Computed values

| Compound | Space group | System | measured | Theory | Remark | Result |
|---|---|---|---|---|---|---|
| Sr2Cu3O4Br2 | I4/mmm | at 600 K | - | DFT (r2SCAN) | - | a-axis phonon thermal conductivity κ_ph 2.4 W/m·K; lattice contribution to the b-axis thermal conductivity 2.4 W/m·K; lattice thermal conductivity κ_l in the c direction 0.71 W/m·K |
| VSiO3 | C2/c | - | - | r2SCAN+U shifted to the HSE06 gap | - | direct absorption edge (α = 1 μm⁻¹) 4.14 eV; calculated absorption edge offset above E_g 0.71 eV; direct absorption edge (α = 10 μm⁻¹) 5.25 eV; direct-transition absorption coefficient α(589 nm) 0.00 per μm; theoretical maximum power conversion efficiency of a 0.5 μm thick solar cell from direct absorption 0.1 % |
| Sr3Ga3SbSi2O14 | P321 | Mn_Ga, in the growth regime where the defect forms most readily | - | r2SCAN with HSE06 band edges | further charges may be stable | formation energy E_f of the defect with charge -3 for a Fermi level at the top of the valence band 14.90 eV; formation energy E_f of the defect with charge -4 for a Fermi level at the top of the valence band 20.57 eV |
| Ca4GaSb | Pnma | - | - | DFT (r2SCAN) | - | size of the Sb NMR quadrupolar coupling C_Q 91.6 MHz; highest-frequency Sb NQR line 26.4 MHz |
| MgAu3Sn | Pmmn | - | - | DFT (r2SCAN) | - | calculated E_gap with SO coupling 0.00 eV |
| ScZr2As3 | C2/m | - | - | DFT (r2SCAN) | - | unscreened plasma energy of the conduction electrons 2.78 eV; smallest eigenvalue of the unscreened plasma frequency tensor 2.32 eV; lowest bulk plasmon energy 18.30 eV; solar absorptance α_s (opaque) 55 %; T_vis of a 10 nm film 36 %; spectral width of the hyperbolic regime 0.00 eV |
| SrEuCu2S2F2 | P4mm | 151Eu Mössbauer spectrum | - | DFT (r2SCAN) | - | Eu Mössbauer isomer shift with respect to EuF3 -13.4 mm/s; eQV_zz(Eu) 0.27 mm/s; zz component of the Eu electric-field-gradient tensor in its principal axis system 0.21 ×10²¹ V/m²; asymmetry parameter of the electric field gradient at Eu 0.00 |
| baddeleyite (ZrO2) | - | Ta_Zr–Y_Zr center | - | DFT (r2SCAN) | - | (0/-1) thermodynamic transition level above the valence band edge 4.04 eV |
| Y2Ru3Si | R-3m | - | - | DFT (r2SCAN) | - | orbital-resolved DOS at E_F for Y 4d (eV⁻¹ per Y atom) 0.35; orbital-resolved DOS at E_F for Ru 4d (eV⁻¹ per Ru atom) 1.15; orbital-resolved DOS at E_F for Si 3p (eV⁻¹ per Si atom) 0.24 |
| CuZr4S8 | F-43m | - | - | DFT (r2SCAN) | - | formation energy from the elements -1.66 eV per atom |
| TaSe5 | Cmcm | - | - | r2SCAN+rVV10 | - | net magnetic moment μ 0.00 μ_B/atom |
| stannite Cu2HgGeS4 | I-42m | F_S, in the growth regime where the defect forms most readily | - | r2SCAN with HSE06 band edges | - | formation energy with the Fermi level at midgap 0.96 eV |
| Au3Sn2 | P-3m1 | - | - | DFT (r2SCAN) | - | plasma frequency ω_p 6.78 eV; rms electron group velocity at E_F 11.1 ×10⁵ m/s; ρλ 12.2 ×10⁻¹⁶ Ω m²; smallest principal plasma frequency 6.66 eV; largest principal plasma frequency 7.00 eV; product of bulk resistivity and mean free path (ρ_0λ) along the optimal axis 11.8 ×10⁻¹⁶ Ω m² |
| Sn2P2Se6 | P21/c | H_i | - | hybrid DFT (HSE06) | further charges may be stable | (+1/-1) thermodynamic transition level above the valence band edge 1.06 eV; (+1/-1) thermodynamic transition level below the conduction band edge 0.65 eV |
| ordered Al0.25Ga0.75SbO4 | C2 | - | - | SevenNet-l3i5 (machine-learned potential) | - | compression modulus 179 GPa |
| CuZn2GaS4 | I-42m | Ga on Zn's site | - | r2SCAN with HSE06 band edges | further charges may be stable | no. of unpaired electrons for defect charge +1 0.00; no. of unpaired electrons for defect charge 0 1 |
| NiGeTaO6 | P42nm | - | - | r2SCAN+U and HSE06 | signs depend on the cell's orientation | piezoelectric strain constant d15 4.6 pC/N; piezoelectric strain constant d31 0.5 pC/N; piezoelectric strain constant d33 0.0 pC/N |
| Hf4WCr | P4/mmm | - | - | BLYP | - | calculated energy band gap 0.00 eV |
| Mg2Ni3Si Laves phase | - | - | - | DFT (r2SCAN) | - | superconducting transition temperature for μ* = 0.10 0.00 K; superconducting transition temperature for μ* = 0.16 0.00 K |
| Ge3S2SeTe3 | R3 | in the unit cell of Hf3S2SeTe3 | - | rVV10 | - | calculated energy band gap 0.00 eV |
| CaMo2O4 | Fd-3m | - | - | r2SCAN+U shifted to the HSE06 gap | - | direct absorption edge (α = 10 μm⁻¹) 4.04 eV; direct-transition absorption coefficient α(589 nm) 0.00 per μm; theoretical maximum power conversion efficiency of a 0.5 μm thick solar cell from direct absorption 1.6 % |
| SmRuGe | P4/nmm | - | - | DFT (r2SCAN) | - | theoretical density 8.71 g/cm3; decomposition energy (negative if stable) 33 meV/atom; DOS at E_F 0.70 per eV per atom |
| Si | - | N_Si–Sn_Si center | - | hybrid DFT (HSE06) | shallow levels aren't counted | highest stable charge state q_max 1 e; minimum stable charge -1 e |
| Ruddlesden-Popper Ba2ZrO4 | - | 12 GPa | Ba2ZrO4 (I4/mmm) at ambient pressure: volume 17.16 Å³/atom (diffraction) | rigid-ion Morse (force field) | - | volume per atom 15.6 Å³ per atom |
| Ag2CdSnS4 | Pmn21 | mobile holes (h⁺) | - | HSE06 with spin–orbit coupling | - | thermoelectric power at 300 K and a carrier density of 1e+18 cm⁻³ 490 uV/K; thermoelectric power at 300 K and a carrier density of 1e+19 cm⁻³ 296 uV/K; thermoelectric power at 300 K and a carrier density of 1e+20 cm⁻³ 129 uV/K; thermoelectric power at 300 K and a carrier density of 1e+21 cm⁻³ 57 uV/K |
| Ti3Te2Se | R32 | - | - | DFT-PBEsol | - | minimum optical phonon frequency ω_min at the Γ point (imaginary modes negative) 126.5 cm-1 |
| Cs2ThSnS4 | P2/m | - | - | hybrid DFT (HSE06) | - | theoretical density 4.888 g/cm3; average nearest-neighbor distance ⟨d_NN⟩ 2.988 Å; unit cell dimension a 7.437 Å; length of lattice vector b 4.263 Å; c lattice constant 8.339 Å; β (conventional cell) 106.8 degrees |
| Sc2LaNi | P4mm | - | - | PET-OMat-S (machine-learned potential) | - | isotropic shear modulus μ (Hill approximation) 13.58 GPa; Hill-averaged Young's modulus 37.46 GPa; elastic stiffness c11 82.28 GPa; elastic stiffness c12 33.79 GPa; elastic stiffness c13 44.80 GPa; elastic stiffness c33 56.61 GPa |
| Ca8PtGe15O40 | P2 | gap: own, wavelength: 589, thickness: 500 | - | r2SCAN with independent particles and r2SCANh's gap | - | linear absorption coefficient at a wavelength of 589 nm 0.00 per μm; theoretical maximum solar cell efficiency for a film 500 nm thick 0.0 %; high-frequency dielectric constant ε_∞ in the independent-particle approximation 3.59; V-number 43.3 |
| sinoite (Si2N2O) | - | B_Si–B_Si center | - | hybrid DFT (HSE06) | - | association energy ((B_Si-B_Si)^-1 formed from B_Si^-1 + B_Si^0, isolated defects minus complex) 0.57 eV; association energy ((B_Si-B_Si)^-2 formed from B_Si^-1 + B_Si^-1, isolated defects minus complex) -0.87 eV |
| Hg4BeSe5 | I-4 | - | - | hybrid DFT (HSE06) | - | calculated direct band gap 0.62 eV |
| CsCdH | Cmcm | - | - | r2SCAN+rVV10 | - | unscreened plasma energy of the conduction electrons 3.44 eV; smallest eigenvalue of the unscreened plasma frequency tensor 0.50 eV; lowest bulk plasmon energy 2.63 eV; width Δ(ħω) of the transparency band above the plasmon 0.25 eV; solar absorptance α_s (opaque) 56 %; T_vis of a 10 nm film 71 % |